Formula & Symmetry & System & Functional & Result & measured \\
\hline
InAl$_2$P$_3$ & I-4m2 & - & r2SCAN & lattice constant a 3.965 Å; cell parameter along the c axis 16.86 Å; D$_{calc}$ 3.280 g/cm³; mean NN distance 2.404 Å; d$_{min}$(Al–first shell) 2.377 Å; longest Al bond length in the first coordination shell 2.390 Å & - \\
Ta2NiS5 & Cmcm & - & optB86b-vdW & lattice constant a 3.387 Å; unit cell dimension b 12.200 Å; cell parameter along the c axis 15.070 Å & a = 3.415, b = 12.146, c = 15.097 Å (orthorhombic, earlier experimental structure determination, on the paper's own axes) \\
InAl$_5$P$_4$Sb$_2$ & P3m1 & - & r2SCAN & lattice constant a 4.060 Å; cell parameter along the c axis 20.18 Å & - \\
CaPtZn$_3$ & Cmcm & - & r2SCAN & lattice constant a 5.846 Å; unit cell dimension b 11.02 Å; cell parameter along the c axis 5.768 Å; D$_{calc}$ 7.712 g/cm³; mean NN distance 2.634 Å; minimum interatomic distance 2.469 Å & - \\
Tm2S3 & Ia-3 & - & PBEsol & lattice constant a 12.375 Å & a = 12.489 Å (diffraction) \\
Ti$_3$MoCo$_2$Si$_3$ & Amm2 & -2% biaxial strain in the (001) plane & r2SCAN & lattice constant a 3.378 Å; unit cell dimension b 10.55 Å; cell parameter along the c axis 6.636 Å; D$_{calc}$ 6.204 g/cm³; mean NN distance 2.388 Å; d$_{min}$(Co–first shell) 2.246 Å & - \\
rock-salt hafnium(III) nitride & - & - & revPBE & lattice constant a 4.567 Å & a = 4.5 Å (NaCl type) \\
Hf$_2$Ti$_2$SnS$_{10}$ & C2/m & +1.6% biaxial strain in the (100) plane & r2SCAN+D3(BJ) & lattice constant a 21.67 Å; unit cell dimension b 3.604 Å; cell parameter along the c axis 8.605 Å; D$_{calc}$ 4.554 g/cm³; mean NN distance 2.466 Å; d$_{min}$(Ti–first shell) 2.389 Å & - \\
NbTi$_2$SiC$_4$ & P3m1 & N-on-C substitution (next to 3 Si and 1 Ti), 1 in 16 & r2SCAN & lattice constant a 3.258 Å; cell parameter along the c axis 10.94 Å; doped-site bond distance d$_{avg}$, averaged over the 4 nearest neighbours 2.017 Å; atomic volume change ΔΩ/Ω$_0$ -0.575 % & - \\
chalcopyrite copper indium ditelluride & - & - & r2SCAN & lattice constant a 6.233 Å; cell parameter along the c axis 12.49 Å; D$_{calc}$ 5.937 g/cm³; mean NN distance 2.645 Å; d$_{min}$(In–first shell) 2.827 Å; longest In bond length in the first coordination shell 2.827 Å & a = 6.179, c = 12.365 Å (chalcopyrite, 298 K), density 6.1 g/cm³ (chalcopyrite) \\
La$_3$Te$_4$ & I-43d & - & r2SCANh & lattice constant a 9.701 Å & a = 9.621 Å (Th3P4 type) \\
foordite (tin niobate) & - & - & HSE06 & lattice constant a 17.143 Å; unit cell dimension b 4.875 Å; cell parameter along the c axis 5.592 Å; β angle 91.67 deg & SnNb2O6 (C2/c): a = 17.12 Å (film, 20 nm, X-ray diffraction, on the paper's own axes) \\
trippkeite (copper(II) metaarsenite) & - & - & r2SCAN & lattice constant a 8.690 Å; cell parameter along the c axis 5.546 Å & a = 8.59, c = 5.57 Å (trippkeite, single crystal, X-ray diffraction) \\
IrInO$_4$ & P2$_1$/c & - & r2SCAN & lattice constant a 5.710 Å; unit cell dimension b 4.695 Å; cell parameter along the c axis 5.533 Å; D$_{calc}$ 8.766 g/cm³; mean NN distance 1.966 Å; β angle of the conventional unit cell 108.6 deg & - \\
SrAu$_2$Al & Cmcm & - & r2SCAN & lattice constant a 4.477 Å; unit cell dimension b 7.780 Å; cell parameter along the c axis 10.86 Å; D$_{calc}$ 8.930 g/cm³; mean NN distance 2.820 Å; average distance d$_{avg}$ from Sr to the 8 nearest atoms 3.336 Å & - \\
EuCa$_6$ & R-3 & -1.2% biaxial strain in the (0001) plane & PBEsol & lattice constant a 15.94 Å; cell parameter along the c axis 3.725 Å; D$_{calc}$ 2.386 g/cm³; mean NN distance 3.684 Å; d$_{min}$(Eu–first shell) 3.684 Å; longest Eu bond length in the first coordination shell 3.725 Å & - \\